{"compound": "delafossite AgInO2", "method": "vdW-DF-cx", "average volume per atom [Å³/atom]": 15, "measured": "volume 14.63 Å³/atom (diffraction)"}
{"compound": "6H-ZnS", "method": "PBEsol", "a-axis lattice constant [Å]": 3.787, "unit-cell parameter c [Å]": 18.59, "mass per unit volume [g/cm3]": 4.205, "average nearest-neighbor distance [Å]": 2.320, "measured": "a = 3.82, c = 18.72 Å (6H), density 4.099 g/cm³ (6H)"}
{"compound": "Co3InSn2", "space_group": "P6/mmm", "method": "r2SCAN", "ω_p [eV]": 2.48, "square root of the mean-square Fermi velocity [×10⁵ m/s]": 3.70, "ρλ [×10⁻¹⁶ Ω m²]": 31.2, "smallest intraband plasma frequency [eV]": 2.23, "largest principal value of ω_p [eV]": 2.91, "ρλ product along the best axis [×10⁻¹⁶ Ω m²]": 25.2}
{"compound": "PrPt2(100) [Fd-3m] on Sb2Se3(100) [Pnma]", "method": "r²SCAN+rVV10", "minimum interfacial distance [Å]": 2.50, "interface dipole [eV]": -1.83}